Calculated properties

According to r2SCAN, orthorhombic NbVMo<sub>3</sub> in Cmcm, No. 63 has an interband ε2 (0.5 eV) of 72, an interband ε2 (0.75 eV) of 45, an interband ε2 (1 eV) of 38, an interband ε2 (1.25 eV) of 38, an interband ε2 (1.5 eV) of 34 and an interband ε2 (2 eV) of 29. According to r2SCAN, orthorhombic NbRuP in Pnma, No. 62 has an elastic constant (C44) of 135 GPa, an elastic constant (C55) of 133 GPa and an elastic constant (C66) of 127 GPa. According to r2SCAN, monoclinic HfPd<sub>2</sub>Au<sub>4</sub> in C2/m, No. 12 has a calculated band gap with spin-orbit coupling of 0.00 eV. According to HSE06, cubic Mg<sub>2</sub>GeO<sub>4</sub> in Fd-3m, No. 227 (-1.5% uniaxial strain along [001]) (remark: without LO-TO splitting) has a highest zone-center phonon of 789 cm⁻¹. Experimentally, unstrained Mg2GeO4 (Fd-3m) has a highest zone-centre phonon of 777 cm⁻¹ (powder, Raman). According to r2SCAN, tetragonal LaYAu<sub>2</sub> in P4/mmm, No. 123 has a reflectance (450 nm) of 55 %, a reflectance (550 nm) of 54 %, a reflectance (633 nm) of 53 % and a reflectance (650 nm) of 53 %. At the r2SCAN+U level, monoclinic Ni<sub>3</sub>Mn<sub>3</sub>Te<sub>2</sub>O<sub>16</sub> in Cm, No. 8 shows an energy above hull of 109 meV/atom, a density of 5.42 g/cm³ and a formation energy with spin-orbit coupling of -1.311 eV/atom. According to r2SCAN, cubic TaCoRhGa in F-43m, No. 216 has a wavelength (dip in reflectance) of 420 nm and a reflectance (dip in reflectance) of 48 %. At the r2SCAN with HSE06 band edges level, a La-on-Ta antisite defect (La<sub>Ta</sub>) in monoclinic LaTa<sub>3</sub>O<sub>9</sub> in C2/m, No. 12 (site 4i at 0.25 0 0.73) shows a unpaired electrons (charge +1) of 1, a unpaired electrons (charge 0) of 0.00 and a unpaired electrons (charge -2) of 0.00. According to r2SCAN+rVV10, rhombohedral CaLa<sub>2</sub>N in R-3m, No. 166 has a states at the Fermi level per eV per atom of its element (Ca 3d) of 0.70, a states at the Fermi level per eV per atom of its element (La 5d) of 0.75, a states at the Fermi level per eV per atom of its element (La 4f) of 0.094 and a states at the Fermi level per eV per atom of its element (N 2p) of 0.18. According to r2SCAN, the InGaP<sub>2</sub>(110)–Sc<sub>3</sub>Si<sub>5</sub> interface has an interface energy of 0.0206 J/m². According to r2SCAN, tetragonal ordered CaIn<sub>0.2</sub>Ga<sub>0.8</sub> in P4/mmm, No. 123 has a resistivity times mean free path along worst axis of 13.6 ×10⁻¹⁶ Ω m². According to HISS+SOC, monoclinic MnBa2H7 in Cm has a lowest optical phonon at the zone centre (negative if imaginary) of 58.32 cm⁻¹. At the r2SCAN level, tetragonal MnPd<sub>12</sub>Au<sub>3</sub> in P4/mmm, No. 123 shows a mean Bader charge (Mn) of 0.98 e, a mean Bader charge (Pd) of -0.04 e and a mean Bader charge (Au) of -0.16 e. At the r2SCAN+rVV10 level, NaLiCa2Cl6 in R3 shows an energy above hull of 21 meV/atom, a cohesive energy of 4.02 eV/atom and a density of 2.21 g/cm³. According to r2SCAN, orthorhombic LiMoO<sub>2</sub>(PO<sub>4</sub>) in Pbcn, No. 60 has an energy above hull of 0.0 meV/atom, a cohesive energy of 5.37 eV/atom and a density of 3.18 g/cm³. At the HSE06 with spin–orbit coupling level, holes in Cu2Ga2TeSe3 in C2 shows a Seebeck coefficient at 300 K (doping 1e+18 per cm³) of 456 μV/K, a Seebeck coefficient at 300 K (doping 1e+19 per cm³) of 270 μV/K, a Seebeck coefficient at 300 K (doping 1e+20 per cm³) of 122 μV/K and a Seebeck coefficient at 300 K (doping 1e+21 per cm³) of 47 μV/K. At the r2SCAN level, orthorhombic K<sub>2</sub>TeOF<sub>4</sub> in Cmcm, No. 63 shows a distance to the next valence band of 0.00 eV. At the PBEsol level, Na4H3F in I4/mmm shows a lowest optical phonon at the zone centre (negative if imaginary) of 142.3 cm⁻¹. According to r2SCAN, Sr3Ca4Zn8Os(CO3)16 in R-3 has a volume of 10.8 Å³ per atom. According to r2SCAN, orthorhombic SrLaFe in Cmcm, No. 63 (remark: doubtful) has a formation energy of 0.18 eV per atom. According to r2SCAN, orthorhombic TiTa<sub>6</sub>Ru<sub>5</sub> in Cmmm, No. 65 has an interband ε2 (0.5 eV) of 82, an interband ε2 (0.75 eV) of 60, an interband ε2 (1 eV) of 49, an interband ε2 (1.25 eV) of 43, an interband ε2 (1.5 eV) of 38 and an interband ε2 (2 eV) of 29. According to r2SCAN+rVV10, monoclinic C<sub>12</sub>H<sub>12</sub>CuN<sub>10</sub>O<sub>2</sub> in P2<sub>1</sub>/c, No. 14 has an electron density of states mass of 19 m_e, an effective density of conduction states at 300 K of 2.1e+21 per cm³, a distance to the next conduction band of its spin of 0.00 eV, a distance to the conduction bottom of the other spin of 0.86 eV, a hole mass of 32 m_e and a hole density of states mass of 9.1 m_e. At the r2SCAN with HSE06 band edges level, the AlGaAs<sub>2</sub>(110)–YAs interface (remark: this method failed a lab check: a barrier's change between two contacts on one III–V crystal; this method failed a lab check: a barrier's change between two nitrides or other such compounds on Si or Ge) shows an electron barrier of 1.16 eV and a hole barrier of 0.58 eV. At the r2SCAN+rVV10 with HSE06 band edges level, the PtCoO<sub>2</sub>(0001)/monoclinic BiVO<sub>4</sub>(110) interface (remark: this method failed a lab check: a barrier's change between two metals on one substrate) shows a hole barrier of 2.35 eV.